Calculations on La2O4 (C2/m) with DFT (r2SCAN) yield a strongest infrared line wavenumber of 239 cm-1, an integrated IR intensity (strongest peak) of 1170 km/mol, an infrared intensity sum of 4074 km/mol and a frequency of the highest polar LO mode of 531 cm-1.

Calculations on Np2LiNa3N6 (C2/m) with DFT (r2SCAN) yield a b-axis electron effective mass of 3.1 m_0, a m_e* (5° from [100]) of 3.6 m_0 and an effective electron mass at 5° to the ab-plane normal of 9.9 m_0.

Calculations on PtIrPd6 (P4/mmm) with LAK yield a computed energy band gap of 0.00 eV.

With PET-OMat-S+D3(BJ) (machine-learned potential), we obtain for a sheet of GaAlS3 (Cmc21) (1 layer) a cleavage energy E_cl of 0.33 J m⁻².

Calculations on C15 NbCr2 (Fd-3m) with DFT (r2SCAN) yield a Nb 4d contribution to N(E_F) in states per eV per Nb atom of 0.76 and a Cr 3d contribution to N(E_F) in states per eV per Cr atom of 1.01.

Experimentally, SnS (Pnma) has an electronic permittivity of 19 (single crystal, along b, 300 K, oscillator fit to polarised far-infrared reflectivity). Experimentally, SnS (Pnma) has a refractive index of 3.6 (single crystal, doped, infrared reflectivity). Calculations on alpha-tin monosulfide with r²SCAN and r²SCAN+rVV10 yield a high-frequency relative permittivity of 12.5, an ionic permittivity of 15.2, a refractive index n of 3.53, a refractive index anisotropy (Δn) of 0.279, a sub-gap reflectivity R of 0.312 and an electronic polarizability α_e of 9.29 Å³ per formula unit.

Calculations on Sr2NiSi (Pmmn) with DFT (r2SCAN) yield a magnetic moment of 0.00 μB per atom.

Calculations on NiFeTaTi (F-43m) with MACE-MPA-0 (machine-learned potential) yield a longitudinal sound speed in the polycrystalline material of 4.724 km s⁻¹, a polycrystalline transverse sound velocity of 1.992 km s⁻¹ and a θ_D from the mean sound velocity of 278.7 K.

With DFT (r2SCAN), we obtain for NbSnS2 (P63/mmc) (remark: without LO-TO splitting) a maximum zone-center phonon frequency (no LO-TO splitting) of 418 cm-1.

With HSE06+SOC, we obtain for hole transport in Ga5PtLa3O14 (P321) (remark: The holes are so heavy that they may hop rather than move in bands, which the calculation assumes) a peak relaxation-time-normalized power factor at room temperature of 5.5 ×10¹⁰ W/(m K² s), a peak relaxation-time-normalized power factor at 600 K of 3.9 ×10¹⁰ W/(m K² s) and a peak relaxation-time-normalized power factor at 900 K of 3.1 ×10¹⁰ W/(m K² s).

With r²SCAN+rVV10, we obtain for the (11-20) surface plane of ZnMgCaAs2 (P3m1) a surface formation energy of 0.95 J m⁻².

Calculations on Rb2NiPdCl6 (Fm-3m) with r²SCAN+U yield a magnetic moment of 0.00 μB per atom.

Calculations on MoTl7P8O16F16 (C2/m) with r²SCAN+rVV10 yield a G-modulus of 7 GPa and a Young's modulus (Y) of 19 GPa.

With r²SCAN+U, we obtain for Ni2O5S (C2/m) an E_hull of 68 meV atom⁻¹ and a ρ_calc of 3.93 g/cm³.

With DFT (r2SCAN), we obtain for In2RaO4 (P21/m) an avg. Bader vol. (Ra) of 29.2 Å^3, an avg. Bader vol. (In) of 11.9 Å^3 and an avg. Bader vol. (O) of 15.2 Å^3.

Calculations on the (0 0 1) surface plane of SnPdNd (Pnma) (terminated by Nd over PdSn) with DFT (r2SCAN) yield a WF of 3.11 eV.

Calculations on TaAl3 (Pmmn) with DFT (r2SCAN) yield a tantalum 5d occupation number per atom of 4.5, an E_F-referenced center of mass of the occupied Ta 5d partial DOS of -2.35 eV, an aluminum 3p occupation number per atom of 2.1 and an E_F-referenced center of mass of the occupied Al 3p partial DOS of -4.17 eV.

With DFT (r2SCAN), we obtain for MnCoZn2 (I4/mmm) a logarithmic volume derivative of the magnetic moment of 0.53 and a K of 131 GPa.

With r²SCAN+U, we obtain for Mo2P3O12 (P-1) a G-modulus of 37.9 GPa, a Young's modulus (Y) of 93.2 GPa, a ν of 0.23, a ρ_calc of 3.36 g/cm³, a K of 57.0 GPa and a universal anisotropic index of 2.0.

Calculations on Y3LaBaSi3O13 (P-3) with DFT (r2SCAN) yield a G-modulus of 63 GPa and a Young's modulus (Y) of 164 GPa.

With r²SCAN+rVV10, we obtain for AlBa2SbAs (P21/m) a barium 5p occupation number per atom of 6.0, an E_F-referenced center of mass of the occupied Ba 5p partial DOS of -14.11 eV, an aluminum 3p occupation number per atom of 2.4, an antimony 5s occupation number per atom of 1.6, an E_F-referenced center of mass of the occupied Sb 5s partial DOS of -9.76 eV and an antimony 5p occupation number per atom of 4.2.

With r²SCAN+rVV10, we obtain for SbI3Br2Cl6 (P-1) a second-order elastic constant C44 of 4.0 GPa, a second-order elastic constant C55 of 13.3 GPa, a second-order elastic constant C66 of 7.0 GPa, a second-order elastic constant C14 of 2.3 GPa, a second-order elastic constant C15 of 2.3 GPa and a second-order elastic constant C16 of -1.0 GPa.

Calculations on Ni15FeV4 (P4/mmm) with DFT (r2SCAN) yield a V 3d contribution to N(E_F) in states per eV per V atom of 2.04, a Fe 3d contribution to N(E_F) in states per eV per Fe atom of 0.27 and a Ni 3d contribution to N(E_F) in states per eV per Ni atom of 0.50.

Calculations on Co4Si3 (Cmcm) with DFT (r2SCAN) yield a magnetic moment of 0.09 μB per atom.

With DFT (r2SCAN), we obtain for divanadium hydride (V2H) (I41/amd) a colour parameter L* of 79, an a* of -1, a b* (CIELAB color) of -1 and a C* of 2.

Calculations on LuNiO3 (P21/c) (at 600 K) with r²SCAN+U yield a grain-interior phonon thermal conductivity parallel to a at 100 nm grain size of 2.4 W/m-K, a b-axis lattice thermal conductivity of a single 100 nm grain of 2.8 W/m-K and a lattice thermal conductivity along the c axis within a single 100 nm grain of 2.5 W/m-K.

Calculations on PdRh6Ti5 (Immm) with DFT (r2SCAN) yield a colour parameter L* of 78, an a* of 2, a b* (CIELAB color) of -3 and a C* of 4.

Calculations on CuPt2Fe (P4/mmm) (double counting: fixed, bands: r2scan, kelvin: 600) with r²SCAN+DMFT at 600 K with a fixed double counting yield a minimum of the magnetic-ion character at the VBM and at the CBM (DMFT, 0 if gapless or if the gap is set by a wide band) of 0.00 % and a DMFT average long-lived local moment per Fe atom of 2.78 Bohr magnetons.

With DFT (r2SCAN), we obtain for Re2Sc3Si4 (C2/c) a product of resistivity and electron mean free path along the least favourable axis of 59.3 ×10⁻¹⁶ Ω m².

Calculations on non-crystalline phosphorus-tellurium-sulfur (15 at.% P, 50 at.% Te and 35 at.% S) with r²SCAN+rVV10 (remark: a learned potential made the glass; its conductivities tend to be high) yield a Cahill minimum lattice thermal conductivity at room temperature of 0.27 W/m-K, a high-temperature minimum thermal conductivity (Cahill model) of 0.27 W/m-K, a longitudinal sound velocity of 2.35 km s⁻¹ and a transverse sound velocity v_t of 1.24 km s⁻¹.

Calculations on Pd12GeBi3 (P4/mmm) with DFT (r2SCAN) yield a minimum Pd–Ge interatomic distance of 2.72 angstrom, a NN Pd–Pd separation of 2.72 angstrom and a minimum Pd–Bi interatomic distance of 2.88 angstrom.

Calculations on InNi6Zr (P4/mmm) with DFT (r2SCAN) yield a principal component of the electric field gradient at the zirconium site of 1.68 ×10²¹ V/m², an EFG asymmetry (Zr) of 0.00, an abs(C_Q) for Zr of 7.17 MHz, a highest-frequency Zr NQR line of 2.15 MHz, a principal component of the electric field gradient at the indium site of -0.14 ×10²¹ V/m² and an EFG asymmetry (In) of 0.00.